rhombohedral ordered InAs0.5Sb0.5 (R-3m) | DFT (r2SCAN) | lowest ω_opt(Γ) (< 0 if imaginary) 74.20 cm-1 | linear CTE α_avg (300 K) 18.94 10⁻⁶/K | mode-averaged Grüneisen parameter at T = 300 K 2.205 | isobaric heat capacity at 300 K 51.52 J/(mol K) | entropy at 298.15 K 94.98 J/(mol K)
rhombohedral CdMgSTe (R3m) | DFT (r2SCAN) | lowest ω_opt(Γ) (< 0 if imaginary) 52.95 cm-1 | linear CTE α_avg (300 K) 6.565 10⁻⁶/K | mode-averaged Grüneisen parameter at T = 300 K 0.671 | isobaric heat capacity at 300 K 94.20 J/(mol K) | entropy at 298.15 K 146.52 J/(mol K)
post-perovskite PtCaO3 | DFT (PBEsol) | lowest ω_opt(Γ) (< 0 if imaginary) 103.7 cm-1 | linear CTE α_avg (300 K) 7.514 10⁻⁶/K | mode-averaged Grüneisen parameter at T = 300 K 1.336 | isobaric heat capacity at 300 K 95.60 J/(mol K) | entropy at 298.15 K 90.90 J/(mol K) [experiment: Grüneisen parameter = 1.16 (291 K, expansion and compression by neutron powder diffraction)]
trigonal ordered Ge0.25Si0.75 (P-3m1) | PET-OMAD-S (machine-learned potential) | lowest ω_opt(Γ) (< 0 if imaginary) 59.74 cm-1 | linear CTE α_avg (300 K) 1.712 10⁻⁶/K | linear thermal expansion coefficient perpendicular to the c axis at 300 K 4.373 10⁻⁶/K | linear thermal expansion coefficient parallel to the c axis at 300 K -3.610 10⁻⁶/K | mode-averaged Grüneisen parameter at T = 300 K 0.252 | isobaric heat capacity at 300 K 20.90 J/(mol K)
rhombohedral gallia (Ga2O3) (R-3) | DFT (r2SCAN) | lowest ω_opt(Γ) (< 0 if imaginary) 141.8 cm-1 | linear CTE α_avg (300 K) 5.182 10⁻⁶/K | mode-averaged Grüneisen parameter at T = 300 K 0.948 | isobaric heat capacity at 300 K 93.10 J/(mol K) | entropy at 298.15 K 84.75 J/(mol K) [experiment: Ga2O3 (C2/m): linear thermal expansion coefficient = 7 10⁻⁶/K, standard entropy = 84.78 J/(mol K) (298 K); Ga2O3 (monoclinic, C2/m): heat capacity = 92.11 J/(mol K) (298 K)]
trigonal Al3Pt2 (P-3m1) | DFT (PBEsol) | lowest ω_opt(Γ) (< 0 if imaginary) 111.3 cm-1 | linear CTE α_avg (300 K) 9.039 10⁻⁶/K | mode-averaged Grüneisen parameter at T = 300 K 1.902 | isobaric heat capacity at 300 K 115.20 J/(mol K) | entropy at 298.15 K 148.30 J/(mol K)
InAlS2 (Cc) | DFT (PBEsol) | lowest ω_opt(Γ) (< 0 if imaginary) 16.67 cm-1 | mean high-frequency relative permittivity 8.888 | linear CTE α_avg (300 K) 14.88 10⁻⁶/K | mode-averaged Grüneisen parameter at T = 300 K 0.976 | isobaric heat capacity at 300 K 90.32 J/(mol K) | entropy at 298.15 K 139.44 J/(mol K)
tetragonal Al3IrPtRh (P4mm) | DFT (PBEsol) | lowest ω_opt(Γ) (< 0 if imaginary) 59.30 cm-1 | linear CTE α_avg (300 K) 10.23 10⁻⁶/K | mode-averaged Grüneisen parameter at T = 300 K 2.424 | isobaric heat capacity at 300 K 139.44 J/(mol K) | entropy at 298.15 K 181.50 J/(mol K)